{"formula": "3R-WS2", "sg": "R3m, no. 160", "xc": "LDA", "theoretical smallest direct gap [eV]": 1.859, "experimental value": "smallest direct gap 2.06 eV (3R, 77 K, A exciton transition energy, exciton binding not added)"}
{"formula": "c-BN", "case": "external pressure of 20 GPa", "xc": "HSE06@PBE", "theoretical smallest direct gap [eV]": 10.84, "experimental value": "BN (hexagonal (h-BN), P63/mmc): smallest direct gap 6.45 eV (film, doped, 300 K, photocurrent excitation spectroscopy)"}
{"formula": "AlB2N2P", "sg": "I-4m2, no. 119", "xc": "GW (G0W0 from PBE)", "theoretical smallest direct gap [eV]": 2.216}
{"formula": "wurtzite CdS", "sg": "P63mc, no. 186", "case": "external pressure of 4.5 GPa", "xc": "PBEsol", "theoretical smallest direct gap [eV]": 1.222, "experimental value": "CdS (P63mc) at ambient pressure: band gap 2.4 eV (bulk)"}
{"formula": "SiC", "sg": "P3m1", "case": "+3% biaxial strain in the (10-10) plane", "xc": "GW (G0W0 from PBE)", "theoretical smallest direct gap [eV]": 3.675, "experimental value": "unstrained SiC (3C, F-43m): smallest direct gap 5.8 eV (X5v-X1c critical point transition, assigned with band calculation, reflectivity)"}
{"formula": "ordered Mg0.5Zn0.5O", "sg": "P-6m2, no. 187", "case": "uniaxially strained by +2% along [1-100], zero transverse strain", "xc": "PBEsol", "theoretical smallest direct gap [eV]": 1.877, "experimental value": "Mg0.5Zn0.5O (alloy, P63mc): band gap 4.5 eV (film)"}
{"formula": "Rb2Te", "sg": "Fm-3m", "case": "on the lattice of Rb2Se", "xc": "r2SCAN+D4", "theoretical smallest direct gap [eV]": 3.029}
{"formula": "AlB5N3P3", "sg": "C2", "xc": "HSE06@PBE", "theoretical smallest direct gap [eV]": 2.622}
{"formula": "cubic AlAs", "case": "ε_biax = -2% in the (111) plane", "xc": "GW (G0W0 from PBEsol)", "theoretical smallest direct gap [eV]": 2.989, "experimental value": "unstrained AlAs (F-43m): smallest direct gap 3.02 eV (at room temperature)"}
{"formula": "NaYS2", "sg": "R-3m", "case": "at 2 GPa", "xc": "GW (G0W0 from PBE)", "theoretical smallest direct gap [eV]": 4.464}
{"formula": "Cd2SSe", "sg": "P-4m2", "case": "-3.6% biaxial strain in the (001) plane, other dimensions held", "xc": "HSE06@PBE", "theoretical smallest direct gap [eV]": 1.653}
{"formula": "marcasite FeS2", "sg": "Pnnm", "case": "at 10 GPa", "xc": "PBEsol", "theoretical smallest direct gap [eV]": 1.340}
{"formula": "BaAg2SnSe4(010)", "sg": "I222, no. 23", "case": "thickness t = 7.7 Å", "xc": "HSE06@PBE", "theoretical smallest direct gap [eV]": 2.436}
{"formula": "SrMgOS", "sg": "R3m, no. 160", "case": "external pressure of 16 GPa", "xc": "PBEsol", "theoretical smallest direct gap [eV]": 2.392}
{"formula": "wurtzite GaN", "sg": "P63mc, no. 186", "case": "external pressure of 8 GPa", "xc": "PBE0@PBE", "theoretical smallest direct gap [eV]": 4.187, "experimental value": "GaN (P63mc) at ambient pressure: band gap 3.4 eV (bulk)"}